{"compound": "Si, doped with 10^17.1 cm⁻³ Ga, grown at 1200 °C", "method": "VASP (PBEsol with hybrid band edges)", "remark": "in holes, at the solubility limit", "log₁₀(doping limit/cm⁻³)": 20.04}
{"compound": "MgGa2Ge2O8", "space_group": "P21", "method": "r2SCAN", "volume per atom [A^3/atom]": 13}
{"compound": "Mn2FeCl6", "space_group": "P2_12_12", "system": "transition: Néel", "method": "r2SCAN+U fit to orders", "Curie-Weiss temperature from energy mapping [K]": -113}
{"compound": "TiPdPb", "space_group": "F-43m", "method": "r2SCAN+rVV10", "density [g cm⁻³]": 9.86, "decomposition energy ΔEd (compound minus competing phases) [meV per atom]": -2, "cohesive energy (E_coh) [eV per atom]": 4.53}
{"compound": "CrRhPt2", "space_group": "P4/mmm", "method": "PBE", "magnetic moment per atom [μ_B/atom]": 0.5}
{"compound": "EuBiO4", "space_group": "C2/c", "method": "the free ion's multiplets", "theoretical free-ion effective moment per f ion at 300 K [μB]": 3.1}
{"compound": "RaBa2Lu2UO9", "space_group": "P-3m1", "method": "r2SCAN", "calculated minimum direct band gap [eV]": 1.77}
{"compound": "GaAl2N3", "space_group": "P3m1", "method": "LDA (VWN)", "remark": "doubtful", "effective mass of electrons [m0]": 0.26}
{"compound": "boron antimonide", "system": "2D sheet", "method": "PBE", "ionization potential (IP) [eV]": 4.5}
{"compound": "Sc3SnC", "space_group": "Pm-3m", "method": "PBE", "volume per atom [A^3/atom]": 19}
{"compound": "Mg4Ag3PdSb4", "space_group": "P-43m", "method": "PBEsol", "density [g cm⁻³]": 6.391, "nearest-neighbor distance averaged over all atoms [angstrom]": 2.735, "a [angstrom]": 6.411, "average bond length from Pd to its 8 closest atoms [angstrom]": 2.719, "average bond length from Ag to its 8 closest atoms [angstrom]": 2.796}
{"compound": "antimony trifluoride", "space_group": "C2/c", "method": "the Bethe-Salpeter equation (on r2SCAN's bands)", "Bethe-Salpeter binding energy Eb of the first singlet exciton [eV]": 0.890, "splitting between the lowest singlet and the lowest bright exciton [meV]": 0.000, "total oscillator strength f_tot of the first bright exciton [per nm³]": 5.64, "oscillator strength f of the lowest-energy bright exciton, maximized over light polarization [per nm³]": 16.9, "ΔEST [meV]": 893.3}
{"compound": "BaCa2Sb2", "space_group": "P-3m1", "method": "PET-MAD-S 1.6 (machine-learned potential)", "frequency of the lowest Γ-point optical mode (negative values denote imaginary frequencies) [1/cm]": 74.02, "mean κ_lat (T = 300 K) [W/(m K)]": 2.802, "lattice contribution to the thermal conductivity normal to the c axis at 300 K [W/(m K)]": 2.749, "c-axis lattice thermal conductivity at 300 K [W/(m K)]": 2.907, "direction-averaged lattice contribution to the thermal conductivity at 300 K with every element isotopically pure [W/(m K)]": 2.823}
{"compound": "Cs2AgSbCl6 double perovskite", "space_group": "Fm-3m", "method": "r2SCAN", "volume per atom [A^3/atom]": 31, "measured": "volume 30.32 Å³/atom (213 K, diffraction)"}
{"compound": "YSbBr3Cl3", "space_group": "R3", "method": "HSE06+D3", "magnetic moment per atom [μ_B/atom]": 0.0}
{"compound": "Cs2Hg2ZnPo4", "space_group": "C222", "method": "r2SCAN+rVV10", "density [g cm⁻³]": 7.40, "decomposition energy ΔEd (compound minus competing phases) [meV per atom]": 21, "cohesive energy (E_coh) [eV per atom]": 2.13}